[PET-MAD, harmonic, at constant volume, on a structure that the potential relaxed and DFT didn't] BiC2CuO6 in P2_1, no. 4: harmonic phonon heat capacity at 298 K calculated with a machine-learned potential = 159 J/(mol K)
[PET-OMat, harmonic, at constant volume, on a structure that the potential relaxed and DFT didn't] Gd2TaO5 in C2/m: harmonic phonon heat capacity at 298 K calculated with a machine-learned potential = 163.2 J/(mol K)
[PET-MAD, harmonic, at constant volume, on a structure that the potential relaxed and DFT didn't] BiO5ScSn in P2_1/c, no. 14: harmonic phonon heat capacity at 298 K calculated with a machine-learned potential = 157.6 J/(mol K)
[a learned potential, harmonic, at constant volume, without any electrons' part, on a structure that the potential relaxed and DFT didn't] As2O5 in C2/c, no. 15: harmonic phonon heat capacity at 298 K calculated with a machine-learned potential = 115.5 J/(mol K) [measured: As2O5 (P212121): heat capacity 27.8 cal/(mol K) (298 K)]
[PET-OMat, harmonic, at constant volume, on a structure that the potential relaxed and DFT didn't] Au2O5PtZr in Pmn2_1, no. 31: harmonic phonon heat capacity at 298 K calculated with a machine-learned potential = 179.1 J/(mol K)
[PET-OMat, harmonic, at constant volume, on a structure that the potential relaxed and DFT didn't] CdHoMnO6Sc in P2_1, no. 4: harmonic phonon heat capacity at 298 K calculated with a machine-learned potential = 198 J/(mol K)
[PET-MAD, harmonic, at constant volume, on a structure that the potential relaxed and DFT didn't] AuBiO5S in P2_1/c, no. 14: harmonic phonon heat capacity at 298 K calculated with a machine-learned potential = 144.0 J/(mol K)
[PET-MAD, harmonic, at constant volume, on a structure that the potential relaxed and DFT didn't] AlC3N5 in Pnma, no. 62: harmonic phonon heat capacity at 298 K calculated with a machine-learned potential = 103.5 J/(mol K)
[PET-MAD, harmonic, at constant volume, on a structure that the potential relaxed and DFT didn't] Bi2CuInO6 in C2/m, no. 12: harmonic phonon heat capacity at 298 K calculated with a machine-learned potential = 211 J/(mol K)
[PET-MAD, harmonic, at constant volume, on a structure that the potential relaxed and DFT didn't] AgLaMgSe3 in Pnma, no. 62: harmonic phonon heat capacity at 298 K calculated with a machine-learned potential = 144.6 J/(mol K)
[PET-MAD, harmonic, at constant volume, on a structure that the potential relaxed and DFT didn't] Mg3B2N4 in Ccce: harmonic phonon heat capacity at 298 K calculated with a machine-learned potential = 147.6 J/(mol K)
[PET-OMat, harmonic, at constant volume, on a structure that the potential relaxed and DFT didn't] Cr2Mo2Te5 in P-1, no. 2: harmonic phonon heat capacity at 298 K calculated with a machine-learned potential = 215.1 J/(mol K)
[a learned potential, harmonic, at constant volume, without any electrons' part, on a structure that the potential relaxed and DFT didn't] Ga5La3O14Si in P3, no. 143: harmonic phonon heat capacity at 298 K calculated with a machine-learned potential = 428 J/(mol K) [measured: Ga5La3O14Si (P321): heat capacity 457.9 J/(mol K) (single crystal, 300 K)]
[PET-MAD, harmonic, at constant volume, on a structure that the potential relaxed and DFT didn't] PdSc2O4 in Cmce: harmonic phonon heat capacity at 298 K calculated with a machine-learned potential = 132.3 J/(mol K)
[PET-MAD, harmonic, at constant volume, on a structure that the potential relaxed and DFT didn't] Ba3O5Zr in C2, no. 5: harmonic phonon heat capacity at 298 K calculated with a machine-learned potential = 196.2 J/(mol K)
[PET-OMat, harmonic, at constant volume, on a structure that the potential relaxed and DFT didn't] B2CoCuO5 in C2/c, no. 15: harmonic phonon heat capacity at 298 K calculated with a machine-learned potential = 142.2 J/(mol K)